Computed values

formula & symmetry & system & method & result & observed \\
\hline
hexagonal ReB2 & - & - & revTPSS & lattice parameter a 2.883 Å; unit-cell edge length c 7.468 Å & a = 2.899, c = 7.493 Å (synchrotron powder XRD) \\
V0.767Mo0.233B & No. 63 & randomly mixed alloy & r2SCAN & ΔE_mix -6.0 meV/atom; solid-solution interaction parameter W -0.067 eV per shared site; volumetric mass density 6.45 g/cc; volume expansion relative to Vegard's rule 0.4 % & - \\
B20 MnSi & No. 198 & - & r2SCAN & average formation energy E_f for a vacancy set 1.61 eV & - \\
Cu2VO5 & Pnnm & - & HSE06 & theoretical smallest valence-to-conduction band separation at the same k-point 2.00 eV; volumetric mass density 4.00 g/cc; E_compound − E_competing phases 123 meV/atom & - \\
MgFe4As12 & Im-3 & - & r2SCAN & cell volume per atom 16.9 Å³/atom & - \\
Ru5Pt4 & I4/mmm & +3% uniaxial strain along [110] & PBEsol+DMFT & maximum long-time d-shell magnetic moment in the paramagnetic phase 0.165 Bohr magnetons; largest unscreened (instantaneous) d-shell local moment 1.603 Bohr magnetons; quasiparticle mass enhancement 1.178 & - \\
YSc5In3 & No. 193 & - & r2SCAN & magnetization M 0.30 μB per atom & - \\
Ca8RuAg2 & Cm & - & r2SCAN & mean atoms-in-molecules (AIM) basin volume for Ca 22.1 Å^3; mean atoms-in-molecules (AIM) basin volume for Ru 62.4 Å^3; mean atoms-in-molecules (AIM) basin volume for Ag 59.6 Å^3 & - \\
NaAgIrCl6 & No. 163 & - & r2SCAN & formation energy from the elements -0.95 eV/atom & - \\
LiAlS2 & P3m1 & - & HSE06 & formation energy from the elements -1.34 eV/atom & - \\
Pnnm InS(100) on Pnma YF3(010) & - & - & r2SCAN+rVV10 & work per unit area to separate the interface into two free surfaces 0.202 J/m²; shortest nearest-neighbor distance across the interface 2.39 Å; interfacial dipole 0.165 eV & - \\
Bi8Ga15IrO36 & No. 3 & - & r2SCANh & magnetization M 0.00 μB per atom & - \\